DFT results

Task: estimate the PBE+D3(BJ) result for a 2D sheet of MoSe₄Ta [Cm, monoclinic] (2 ML).
Answer: energy of cleavage 0.64 J m-2

Task: estimate the r2SCANh result for AlLi₅S₄ [P2₁/m, monoclinic].
Answer: calculated band-gap energy 4.81 eV

Q: What does PET-OMat-S+D3(BJ) (machine-learned potential) give for Ga4Te3S [P3m1]?
A: The G_VRH is 16.57 GPa, the Hill Young's modulus E_H is 40.70 GPa, the elastic constant C11 is 73.64 GPa, the elastic constant C12 is 19.47 GPa, the elastic constant C13 is 7.18 GPa and the elastic constant C33 is 32.10 GPa.

Task: estimate the r²SCAN result for BaF₄Sr [P2₁/c, monoclinic].
Answer: magnetization M 0.00 Bohr magnetons per atom

Q: What does r²SCAN give for NiP₄Si₃ [I4̄2m, tetragonal] (-1% biaxial strain parallel to (001))?
A: The E(ε) − E(0) is 2.200 meV atom⁻¹ and the mean in-plane stress σ_∥ (positive = tensile) is -2.013 GPa.

Task: estimate the GGA-PBE result for Br₂KRb [P4/mmm, tetragonal].
Answer: excess enthalpy over a mechanical mixture of Fm3̄m KBr and Fm3̄m RbBr 7.417 meV atom⁻¹

Q: What does r²SCAN give for F₆MnNb [P1̄, triclinic]?
A: The cell volume per atom is 14.7 Å3/atom.
Experiment gives F6MnNb (R-3) a volume of 15.07 Å³/atom (4 K, diffraction).

Task: estimate the r²SCAN result for ScRh2In [Fm-3m].
Answer: room-temperature resistivity 8.8 uOhm cm

Q: What does GGA-PBEsol give for L21 Au₂HfIn?
A: The density of states within about 0.2 eV of the Fermi energy is 0.315 states/eV per atom, the G_VRH is 30.47 GPa, the Hill Young's modulus E_H is 85.58 GPa, the elastic constant C11 is 161.8 GPa, the elastic constant C12 is 142.4 GPa and the elastic constant C44 is 62.33 GPa.

Q: What does GGA-PBEsol give for zinc-blende AlP [F-43m] (at 8 GPa)?
A: The elastic constant C44 is 60.05 GPa, the isotropic Poisson ratio (VRH) is 0.333, the polycrystalline longitudinal elastic wave velocity v_l is 8.346 km/s, the polycrystalline shear wave velocity is 4.176 km/s and the Debye temperature Θ_D from the average sound velocity is 523.7 K.
Experimentally, AlP (F-43m) at ambient pressure has a Debye temperature of 687 K (300 K).

Task: estimate the r²SCAN result for tantalum [Im3̄m, cubic] (-0.75% biaxial strain parallel to (001)).
Answer: cell volume per atom 17.9 Å3/atom
As measured, unstrained Ta (Im-3m) has a volume of 18.01 Å³/atom (diffraction).

Task: estimate the HSE result for Hf₂O₁₁Sr₂Ta₂ [C2/c, monoclinic].
Answer: calculated smallest valence-to-conduction band separation at the same k-point 5.10 eV, calculated band gap including spin-orbit coupling 4.88 eV, mass per unit volume 8.28 g/cm3 and energy relative to the most stable decomposition products 28 meV atom⁻¹